First-principles data

r2SCAN linear response, Monte Carlo run on orthorhombic lithium manganese(III) oxide finished: Néel temperature from linear-response theory = 221 K [experiment: Néel temperature 261.5 K (by neutron diffraction, on a powder)]
r2SCAN linear response, Monte Carlo run on CuFeO(AsO4) (C2/c), transition: Néel finished: Néel temperature from linear-response theory = 263 K
r2SCAN linear response, Monte Carlo run on LaAc3Fe4O12 (Pm) finished: Néel temperature from linear-response theory = 696 K
r2SCAN linear response, Monte Carlo run on manganese silicon nitride (Pna21), transition: Néel finished: Néel temperature from linear-response theory = 529 K [experiment: Néel temperature 443 K (by magnetic susceptibility, on a polycrystal)]
r2SCAN linear response, Monte Carlo run on RbKPd2F6 (Fm-3m) finished: Néel temperature from linear-response theory = 802 K
r2SCAN linear response, Monte Carlo run on Rb2CoPdF6 (P4/mmm) finished: Néel temperature from linear-response theory = 447 K
r2SCAN linear response, Monte Carlo run on RbMn2AsS (I4mm), transition: Néel finished: Néel temperature from linear-response theory = 496 K
r2SCAN linear response, Monte Carlo run on potassium hexachloromolybdate(IV) (I4/mmm) finished: Néel temperature from linear-response theory = 27 K
r2SCAN linear response, Monte Carlo run on CsFeS2 (I-42d) finished: Néel temperature from linear-response theory = 1041 K
r2SCAN linear response, Monte Carlo run on KFeTe2 (I-4m2) finished: Néel temperature from linear-response theory = 423 K
r2SCAN linear response, Monte Carlo run on CaFe2Se4 (Cmmm) finished: Néel temperature from linear-response theory = 559 K
r2SCAN linear response, Monte Carlo run on WMoCl6 (P312) finished: Néel temperature from linear-response theory = 222 K
r2SCAN linear response, Monte Carlo run on RbMn2AsTe (I4mm) finished: Néel temperature from linear-response theory = 409 K
r2SCAN linear response, Monte Carlo run on CsFeTiO4 (P321), transition: Néel finished: Néel temperature from linear-response theory = 543 K